At the r²SCAN level, YFe2SiP (I4mm, no. 107) (remark: metallic, and in good metals electrons carry most of the heat) shows a bulk over shear modulus of 1.36, a longitudinal sound speed of 6.32 km/s, a transverse sound speed of 3.85 km/s, a mean sound speed of 4.25 km/s, a Debye temperature of 516 K and a minimum lattice thermal conductivity of 1.3 W/(m K).
At the r²SCAN level, CeHf3O8 (P1, no. 1) shows a specific heat at 300 K of 0.294 J/(g K).
At the r2SCAN+rVV10 with HSE06 band edges level, W(110)/SrHfO3(001) shows an electron barrier of 1.63 eV.
At the PBEsol level, Ba2AuN (R3m) (remark: without LO-TO splitting) shows a top optical phonon of 339 cm-1.
According to r²SCAN, YMgHg2 (Fm-3m, no. 225) has an interband ε2 (0.5 eV) of 19, an interband ε2 (0.75 eV) of 27, an interband ε2 (1 eV) of 30, an interband ε2 (1.25 eV) of 30, an interband ε2 (1.5 eV) of 33 and an interband ε2 (2 eV) of 21.
According to r²SCAN, MgTiIrAl (F-43m, no. 216) (temperature: 600 K) has a median free path (heat carriers) of 18 nm, a median speed (heat carriers) of 2.9 km/s and a median lifetime (heat carriers) of 6.8 ps.
At the r²SCAN level, Fe3Co (Immm) shows an energy of formation of -0.13 eV/atom.
According to r2SCAN+rVV10, the NbB(010) (Cmcm)/Ta2C(10-10) (P-3m1) interface has a work of separation of 5.26 J/m², a shortest distance across of 2.41 Å and a contact potential of 0.40 eV.
According to r2SCAN+rVV10, a-La–Zr–O (35.3 at.% La, 3.9 at.% Zr and 60.8 at.% O) (remark: a learned potential made the glass) has a density of 6.06 g/cm³.
At the r²SCAN level, La2Pt4Al3Ge (P-4m2, no. 115) shows a states at Fermi level with spin-orbit coupling of 0.55 per eV per atom.
At the r²SCAN level, HfTiMoNi (F-43m) shows a nearest neighbours (Hf–Mo) of 2.73 Å, a nearest neighbours (Hf–Ni) of 2.73 Å and a nearest neighbours (Ti–Mo) of 2.73 Å.
At the HSE06 level, Sr2Pd2Si3Ge3 (C2, no. 5) shows a density of states within about 0.4 eV of the Fermi level of 0.283 states/eV per atom.
According to r²SCAN, Sr3IrGa (Pmmn, no. 59) has a states at the Fermi level of 0.61 per eV per atom.
According to r2SCAN+rVV10, Ni2Cu2Zn (R-3m, no. 166) has a net moment of 0.24 μB/atom.
At the r²SCAN level, Sr2Ti7O16 (R-3, no. 148) (temperature: 300 K) shows a frequency below which heat is carried in 100 nm grains (50%) of 92 cm-1 and a frequency below which heat is carried in 100 nm grains (90%) of 353 cm-1.
According to HISS, the (001) surface plane of Rh8Co (I4/mmm, no. 139) (3.7 Å thin film) (remark: not the ground state; doubtful) has a work function of 4.41 eV.
According to HSE06 with spin–orbit coupling, p-type conduction in HgCdTe2 (I-42d, no. 122) has a highest power factor over relaxation time (300 K) of 5.1 ×10¹⁰ W/(m K² s), a highest power factor over relaxation time (600 K) of 14 ×10¹⁰ W/(m K² s) and a highest power factor over relaxation time (900 K) of 28 ×10¹⁰ W/(m K² s).
According to r2SCAN+U and HSE06, NiCoV4O12 (P1, no. 1) has a largest longitudinal e of 0.08 C/m², a largest longitudinal d of 0.9 pC/N, a largest shear d of 1.7 pC/N, a size of hydrostatic d of 0.5 pC/N, a largest longitudinal g of 10.4 mV m/N and a largest thickness coupling k2 of 0.1 %.
At the r2SCAN with HSE06 band edges level, interstitial H in SrNb2O6 (P21/c) (in the growth that favours it most) (remark: further charges may be stable) shows a formation energy with Fermi level in mid gap of -0.65 eV.
At the r²SCAN level, LiCa2IO6 (P21/c, no. 14) shows an elastic constant (C46) of 2.4 GPa.
At the r²SCAN level, the (20-21) surface plane of Er3CuAl3Si2 (P-62m, no. 189) shows a work function of 3.89 eV.
According to r2SCAN+rVV10 with HSE06 band edges, ScAlN2(100) (Pmc21) [wurtzite (11-20)] on MgBe2N2(0001) (P-3m1) has a valence offset (film less substrate) of -0.24 eV and a conduction offset (film less substrate) of -1.46 eV.
According to PBEsol, BaMg2Cu (R3m) (remark: without LO-TO splitting) has a top optical phonon of 270 cm-1.
At the r²SCAN level, SrZn3 (Cmcm, no. 63) shows a resistivity times mean free path along worst axis of 24.4 ×10⁻¹⁶ Ω m².
According to r2SCAN+rVV10, SnS (P-1, no. 2) (temperature: 300 K) has a lattice thermal conductivity of 1.2 W/(m K), an isotopically pure lattice thermal conductivity of 1.3 W/(m K), a lattice thermal conductivity in 100 nm grains of 1.1 W/(m K), a lattice thermal diffusivity of 0.79 mm²/s, an isochoric heat capacity of 1.59 MJ/(m³ K) and a heat capacity weighted anharmonic linewidth percent of frequency of 6.0. Measurements on SnS (Pnma) find a thermal conductivity of 2.42 W/(m K) (single crystal, 300 K, light flash and DSC).
At the r²SCAN level, Y3VO7 (C2221, no. 20) shows an electron density of states mass of 2.3 m_e, an effective density of conduction states at 300 K of 8.8e+19 per cm³, a distance to the next conduction band of 0.09 eV, a hole mass of 1.8 m_e, a hole density of states mass of 2.0 m_e and an effective density of valence states at 300 K of 7e+19 per cm³.
According to r2SCAN+rVV10, BiNiSe (P213, no. 198) (remark: the magnetic order is undecided) has a largest atomic moment of 0.12 μB, a magnetisation of 0.02 T, a size of the spin polarisation at Fermi level of 31 % and a lead of parallel spins over the best other order of 0.0 meV per magnetic atom.
According to r2SCAN+rVV10 shifted to the HSE06 gap, Rb2PaI5Cl (I4mm, no. 107) has a refractive index at 589 nm (across c) of 1.88 and a refractive index at 589 nm (along c) of 1.85.
According to r²SCAN, Li2Cu2PuSe4 (C2/m, no. 12) has a field gradient Vzz (Li) of 0.15 ×10²¹ V/m², a field gradient's asymmetry (Li) of 0.05, a quadrupole coupling size (Li) of 0.144 MHz, a highest NQR line (Li) of 0.072 MHz, a field gradient Vzz (Cu) of -1.12 ×10²¹ V/m² and a field gradient's asymmetry (Cu) of 0.87.
According to MACE-MPA-0 (machine-learned potential), BeCu2SiTe4 (I-42m, no. 121) has an elastic constant C44 of 31.11 GPa, a Poisson's ratio (Hill average) of 0.305, a longitudinal speed of sound in a polycrystal of 4.015 km/s, a transverse speed of sound in a polycrystal of 2.124 km/s and an elastic Debye temperature of 239.4 K.
According to r2SCAN with HSE06 band edges, vanadium substituting for Mg in CaMgP2O7 (P-1, no. 2) (remark: further charges may be stable) has a zero phonon line (electron capture at charge +1) of 3.84 eV, a relaxation energy (electron capture at charge +1) of 1.28 eV, a mean phonon energy (electron capture at charge +1) of 86 meV, a lower bound on the Huang Rhys factor (electron capture at charge +1) of 14.9, a classical barrier to nonradiative capture (electron capture at charge +1) of 1.28 eV and an emission peak if radiative (electron capture at charge +1) of 2.56 eV.
According to r²SCAN, Ba3MgGeN4 (Pnna) has a mean on site force constant (Ba) of 88 N/m, a mean on site force constant (Mg) of 174 N/m, a mean on site force constant (Ge) of 358 N/m and a mean on site force constant (N) of 154 N/m.